compound  space group  case  method  result  experiment
SrCu4As2  R-3m  -  DFT-r2SCAN  spectral bandwidth of optical hyperbolicity 0.00 eV; chroma C* 5; L* value 75; a* (redness/greenness) -2; CIELAB b* 4; lowest plasma energy E_p over electric-field directions 2.64 eV  -
PON (phosphoryl nitride)  Pna2_1  -  DFT-HSE06  mean atomic volume 12.7 Å3/atom  -
CuP2 (copper diphosphide)  P2_1/c  -  DFT-PBE  theoretical direct gap E_g^dir 0.85 eV  -
MgZnO2  P3m1  (0001)-plane biaxial strain: -0.75%  DFT (LDA)  mean atomic volume 11.5 Å3/atom  -
Cr2B2O5  P-1  -  r2SCAN+U  magnetization M 0.00 Bohr magnetons per atom  -
ThNiBeSi2  I-4m2  -  DFT-r2SCAN  bulk elastic modulus 145 GPa  -
B-doped Si with a doping level of 10^18.7 cm⁻³ and a growth temperature of 450 °C  -  -  VASP (PBEsol with hybrid band edges)  log10 p (cm^-3) 18.70; acceptor depth 0.0274 eV; chemical potential excess over saturation 0.320 eV  -
Zr6Rh2Cu  I4/mcm  -  DFT-r2SCAN  shear modulus 17 GPa; E 49 GPa  -
Tl3Sb4O12  R-3  -  DFT-r2SCAN  ΔE_f -1.36 eV atom⁻¹  -
Li2ZnCl4 (lithium zinc chloride)  Pmn2_1  -  r2SCAN+rVV10  bulk elastic modulus 17 GPa  -
BaCO3 (barium carbonate)  R3m  +4.5% strain along [0001], no Poisson relaxation  MACE-MPA-0 (machine-learned potential)  ΔE vs. the undeformed cell 4.901 meV per atom; stress along the uniaxial loading direction (positive for tension) 2.209 GPa  -
Tl2SiCl6  P-3m1  -  DD-RSH-CAM with spin-orbit coupling  theoretical DD-RSH-CAM direct–fundamental gap difference E_g,dir − E_g 0.61 eV  -
Zr3Cu4Ge4  Immm  -  DFT-r2SCAN  mean atomic volume 15.7 Å3/atom  -
BaWON2  P3m1  -  DFT-r2SCAN  mean atomic volume 13.6 Å3/atom  -
Pt2Al3  P-3m1  -  DFT-r2SCAN  theoretical bandgap 0.00 eV  -
LiBGeO4  I-4  at 3 GPa  DFT-PBEsol  lowest ω_opt(Γ) (< 0 if imaginary) 234.9 cm^-1; isotropic average of the lattice thermal conductivity tensor at 300 K 22.61 W/mK; lattice thermal conductivity perpendicular to the c axis at 300 K 22.58 W/mK; lattice thermal conductivity κ_L along c at 300 K 22.65 W/mK; average lattice thermal conductivity of the isotopically pure crystal at 300 K 23.52 W/mK  -
hexagonal cadmium(II) selenide  -  P = 1 GPa  DFT-PBEsol  lowest ω_opt(Γ) (< 0 if imaginary) 26.74 cm^-1; isotropic average of the lattice thermal conductivity tensor at 300 K 6.544 W/mK; lattice thermal conductivity perpendicular to the c axis at 300 K 6.174 W/mK; lattice thermal conductivity κ_L along c at 300 K 7.283 W/mK; average lattice thermal conductivity of the isotopically pure crystal at 300 K 6.733 W/mK  CdSe (hexagonal, P63mc) at ambient pressure: thermal conductivity = 6.9 W/(m K) (single crystal, along c); CdSe (hexagonal, point group 6mm, P63mc) at ambient pressure: thermal conductivity = 6.2 W/(m K) (single crystal, in the basal plane, 293 K); CdSe (wurtzite, P63mc) at ambient pressure: thermal conductivity = 6.2 W/(m K) (single crystal)
BaGe2Cl6  P-3  -  r2SCAN+rVV10  theoretical bandgap 3.74 eV  -
Sr6YCu3  P-3m1  -  DFT-r2SCAN  maximum on-site magnetic moment 0.08 μ_B; μ_0M 0.01 T; magnitude of the spin polarisation P at the Fermi energy 6 %  -
LiVN2  Fdd2  -  r2SCAN+rVV10  magnetization M 0.00 Bohr magnetons per atom  -
o-hafnium(IV) oxide  Pca2_1  -  DFT-r2SCAN  crystallographic density D_x 10.52 g/cm³; formation energy with respect to competing phases 21 meV per atom; cohesive energy E_c 7.83 eV atom⁻¹  HfO2 (phase not stated): density = 10.2 g/cm³, cohesive energy = 7.98 eV per atom (atomization enthalpy at 298 K, from measured heats, thermochemical cycle)
rocksalt hafnium(III) nitride  Fm-3m  -  DFT-PBEsol  bulk elastic modulus 294 GPa  bulk modulus = 260 GPa
Ag5InSe4  P2_1  -  r2SCAN+rVV10  theoretical direct gap E_g^dir 0.21 eV  -
CeFeB4  Cmmm  -  DFT-r2SCAN  ΔE_f -0.51 eV atom⁻¹  -
Sr2ZrTiO6  I4/m  -  DFT-PBEsol  relative energy vs. the Pmm2 polymorph -30.82 meV per atom  -
Be2PN3  Cc  -  DFT-r2SCAN  crystallographic density D_x 3.23 g/cm³; formation energy with respect to competing phases -163 meV per atom; cohesive energy E_c 5.39 eV atom⁻¹  -
LiMgCuBe3  R3m  -  DFT-r2SCAN  magnetization M 0.00 Bohr magnetons per atom  -
RbK5O3  P3m1  -  DFT-r2SCAN  ΔE_f -1.14 eV atom⁻¹  -
HgCdI4  P-4m2  -  DFT-r2SCAN  average in-plane electron effective mass (r2SCAN) 0.28 m_e  -
elpasolite Rb2KFeF6  -  -  G0W0@r2SCAN  smallest same-spin direct gap from G0W0 on top of r²SCAN 8.49 eV; spin splitting of the conduction band edge (r2SCAN+G0W0) 1.65 eV; QP gap E_g from r2SCAN-based G0W0 6.70 eV; spin splitting ΔE_VBM (G₀W₀/r²SCAN) 2.03 eV  -
half-Heusler ScNiSb  -  (111)-plane biaxial strain: +1%  DFT-PBEsol  lowest ω_opt(Γ) (< 0 if imaginary) 197.3 cm^-1; isotropic average of the lattice thermal conductivity tensor at 300 K 13.59 W/mK; lattice thermal conductivity perpendicular to the c axis at 300 K 13.33 W/mK; lattice thermal conductivity κ_L along c at 300 K 14.12 W/mK; average lattice thermal conductivity of the isotopically pure crystal at 300 K 14.01 W/mK  unstrained ScNiSb (F-43m): thermal conductivity = 8.1 W/(m K) (295 K, measured total)
SiGe  Pmma  (010)-plane biaxial strain: -3%  DFT-PBE  lowest ω_opt(Γ) (< 0 if imaginary) 93.25 cm^-1  -